First-principles data

Within PBEsol+DMFT, Co2Pt3Ni intermetallic [P1, no. 1] is found to have a Sommerfeld coefficient of 129.84 mJ/(mol K²). Within PBEsol+DMFT, Ti2Co4GaAl intermetallic [P4/mmm, no. 123] is found to have a Sommerfeld coefficient of 32.160 mJ/(mol K²). Within r²SCAN, Tb2Pd2Pb intermetallic [P4/mbm, no. 127] is found to have an entropy of lattice vibrations at 50 K of 46.0 J/(mol K), an entropy of lattice vibrations at 100 K of 110.0 J/(mol K), an entropy of lattice vibrations at 200 K of 190.0 J/(mol K), an entropy of lattice vibrations at 298 K of 238.5 J/(mol K), an entropy of lattice vibrations at 600 K of 324.5 J/(mol K) and an entropy of lattice vibrations at 1000 K of 388.0 J/(mol K). Within r²SCAN, magnesium nickel iridium germanide (Mg2NiIrGe2) [Ibam, no. 72] is found to have an E_above_hull of 48 meV/atom, an atomization energy per atom of 4.22 eV atom⁻¹, a density of states at the Fermi level of 0.47 per eV per atom, an unenhanced Sommerfeld coefficient γ of 6.72 mJ/(mol K²), a D_calc of 7.52 g/cm3 and a formation energy E_f calculated with spin–orbit coupling (SOC) of -0.393 eV atom⁻¹. Within r2SCAN+rVV10, PtTe [R-3m] is found to have an entropy of lattice vibrations at 50 K of 12.4 J/(mol K), an entropy of lattice vibrations at 100 K of 33.2 J/(mol K), an entropy of lattice vibrations at 200 K of 63.0 J/(mol K), an entropy of lattice vibrations at 298 K of 81.8 J/(mol K), an entropy of lattice vibrations at 600 K of 116.2 J/(mol K) and an entropy of lattice vibrations at 1000 K of 141.4 J/(mol K). In experiments on it, the standard entropy is 81.22 J/(mol K) (298.15 K, third-law entropy from heat capacity). Y5MgPd6 intermetallic [Immm, no. 71] was studied in r²SCAN, where its E_above_hull equals 39 meV/atom, its atomization energy per atom equals 4.76 eV atom⁻¹, its density of states at the Fermi level equals 0.53 per eV per atom, its unenhanced Sommerfeld coefficient γ equals 15.1 mJ/(mol K²) and its D_calc equals 7.42 g/cm3. Within r²SCAN, BaPtSn2 intermetallic [R-3m, no. 166] is found to have an E_above_hull of 24 meV/atom, an atomization energy per atom of 4.36 eV atom⁻¹, a density of states at the Fermi level of 0.35 per eV per atom, an unenhanced Sommerfeld coefficient γ of 3.32 mJ/(mol K²), a D_calc of 8.30 g/cm3 and a formation energy E_f calculated with spin–orbit coupling (SOC) of -0.780 eV atom⁻¹. Ca4MgIr [C2/c] was studied in r²SCAN, where its E_above_hull equals 37 meV/atom, its atomization energy per atom equals 3.08 eV atom⁻¹, its density of states at the Fermi level equals 0.61 per eV per atom, its unenhanced Sommerfeld coefficient γ equals 8.64 mJ/(mol K²), its D_calc equals 3.33 g/cm3 and its formation energy E_f calculated with spin–orbit coupling (SOC) equals -0.209 eV atom⁻¹.